formula  space group  system  theory  remark  result  experiment
hafnium palladium zinc silicide (HfPdZnSi2)  No. 119  -  LAK  -  E_f -0.37 eV atom⁻¹  -
As1 Ge3 La2 Ni4  No. 99  -  r2SCAN  -  reflectivity at 450 nm 40 %; reflectivity at 550 nm 44 %; reflectivity at 633 nm 47 %; reflectivity at 650 nm 47 %  -
Bi1 Cu2 La1 O2 S2  No. 99  substitutional Zr impurity at the La site  DD-RSH-CAM  -  (0/1+) defect level above the top of the valence band 1.76 eV; (0/1+) defect level below the bottom of the conduction band 0.00 eV  -
Sc4InSiN2  P-6m2  -  r2SCAN  -  average volume per atom 16.1 Å^3/atom  -
calcium iron ruthenium oxide (CaFeRuO4)  No. 14  -  r2SCAN+U  -  energy relative to the most stable decomposition products 59 meV/atom  -
calcium ruthenium oxide (CaRu2O6)  No. 62  -  r2SCAN  -  elastic tensor component C44 76.0 GPa; elastic tensor component C55 106 GPa; elastic tensor component C66 60.4 GPa  -
tantalum tungsten nitride (Ta3W2N5)  No. 187  -  PBEsol  -  lowest zone-centre optic mode frequency (negative when imaginary) 74.41 cm⁻¹; basal-plane resistivity due to electron-phonon scattering at 300 K 89.08 micro-ohm cm; c-axis electron-phonon resistivity at 300 K 97.93 micro-ohm cm; λ 1.789; electron mean free path at 300 K 2.330 nm  -
ScCo4Sb2  P42/mnm  -  r2SCAN  -  saturation magnetization 0.66 T; spin polarization P at the Fermi energy -48 %  -
Ca1 O5 Si1 Ti1  No. 15  -  r2SCAN+rVV10  -  average volume per atom 11.4 Å^3/atom  volume = 11.43 Å³/atom (diffraction)
Co2Si(100)/body-centered cubic W(110) interface, fit 3  -  -  r2SCAN+rVV10  -  interface separation energy 5.52 J/m2; shortest film–substrate distance 2.24 Å; Φ(film) − Φ(substrate) -0.960 eV  -
zinc blende GaSb  No. 216  +1.2% shear deformation between [001] and [110]  N12  without LO-TO splitting  highest optical phonon frequency at Γ 219 cm⁻¹  unstrained GaSb (zinc blende, F-43m): highest zone-centre phonon = 225.6 cm⁻¹ (Raman scattering)
Ge1 Pt1 S2 Se1  No. 12  -  HSE06 + spin-orbit coupling  -  Seebeck coefficient S (undoped, DOS scattering, 900 K) -802 μV/K  -
lutetium bismuth oxide (LuBiO4)  No. 13  (001) facet, slab thickness = 10.8 Å  HISS  -  surface electron affinity (EA) 6.02 eV  -
2L-Ta3IrSe8  -  -  r2SCAN+rVV10  this method failed a lab check: work of separation  separation work 0.337 J/m2  -
GeSeS  P21/c  Sb on Ge's site, in the growth that favours it most  r2SCAN+rVV10 with HSE06 band edges  -  E_form at the VBM (q = +1) 0.01 eV; E_form at the VBM (q = 0) 1.14 eV; E_form at the VBM (q = -1) 2.60 eV  -
rhenium phosphide (Re2P)  No. 62  -  r2SCANh  -  isotropic shear modulus 210 GPa; isotropic modulus of elasticity E 521 GPa; isotropic Poisson's ratio 0.238; elastic constant C11 713 GPa; elastic constant C12 218 GPa; elastic constant C13 213 GPa  -
LiNdSn intermetallic  No. 186  -  r2SCAN  -  maximum phonon frequency 403 cm⁻¹; average phonon wavenumber 171 cm⁻¹; Debye temp. (from avg. phonon frequency) 329 K; largest phonon band gap 156 cm⁻¹; vibrational zero-point energy 31.8 meV/atom; specific heat at constant volume at 298 K 0.256 J/(g K)  -
half-Heusler NbIrGe  -  -  MN15-L  -  me* 0.22 m0  -
C12H24Br2FeN24O6 (101)  No. 2  top layer H, then HBr (out of HNBr), C, CH, 2 N (out of HN2), 3 N (out of 4 N) and N, from the bulk band edges  HSE06  -  surface electron affinity (EA) 4.06 eV  -
Mn4PdPt3  I4/mmm  -  r2SCAN  -  average volume per atom 14.7 Å^3/atom  -
chromium tungsten fluoride (CrWF6)  No. 148  -  r2SCAN+U  -  mh (∥ ab) 8.9 m0; hole effective mass along [001] 5.6 m0  -
bismuth tin oxide (Bi2Sn2O7)  No. 12  under 12 GPa  GW (G₀W₀@r2SCAN)  -  calculated band gap 2.79 eV  Bi2Sn2O7 (phase not stated) at ambient pressure: optical gap = 2.75 eV (Tauc plot, hydrothermal powder, UV-vis diffuse reflectance)
Sr2Pt2Cd  Immm  -  r2SCAN  -  density of electronic states at εF 0.45 per eV per atom  -
titanium vanadium oxide (Ti3V2O9)  No. 15  -  r2SCAN+U  -  Pugh ratio (K/G) 2.19; P-wave velocity VP 8.90 km s⁻¹; sound velocity vT (shear mode) 4.74 km s⁻¹; vm 5.29 km s⁻¹; Debye temperature θD 723 K; amorphous limit of the lattice thermal conductivity 2.1 W m⁻¹ K⁻¹  -
Ba4Pd3Cu intermetallic  No. 25  substitutional Au impurity at the Pd site (site 1 of 3), 1-in-12 replacement  r2SCAN  -  lattice parameter along the a axis 4.466 Å; lattice constant b 4.680 Å; unit cell dimension c 12.00 Å; average bond length at the dopant site (2 nearest neighbors) 2.930 Å; ΔV_atom/V_atom 0.687 %  -
yttrium bismuth arsenide (Y3Bi2As)  No. 139  -  r2SCAN+rVV10  -  reflectivity at 450 nm 38 %; reflectivity at 550 nm 39 %; reflectivity at 633 nm 39 %; reflectivity at 650 nm 40 %  -
zinc-blende HgSe  F-43m  -  HSE06+D3  -  zone-center TO phonon frequency 133 cm⁻¹  zone-centre TO phonon = 130 cm⁻¹ (zinc blende, 298 K, resonance Raman scattering)
Ti3MoPd2 intermetallic  No. 65  -  r2SCAN  -  distance between the nearest titanium and molybdenum atoms 2.68 Å; distance between the nearest titanium and palladium atoms 2.71 Å  -
cobalt palladium iridium oxide (CoPdIrO6)  No. 163  -  r2SCAN+U  -  number of electrons in occupied 2p states per O atom 4.8; O 2p-band center vs. EF (occupied states) -3.80 eV  -
LaScO3(001) grown on PbS(110)  -  -  r2SCAN+rVV10 with HSE06 band edges  -  valence band lineup (film measured from the substrate) -2.26 eV  -
Br2 F1 K1 Mn1  No. 123  -  HSE06  -  size of the largest magnetic moment inside any manganese atomic sphere 4.09 μB  -
magnesium zinc nickel oxide (Mg14ZnNiO16)  No. 123  -  r2SCAN+U  -  electron effective mass along [001] 47 m0  -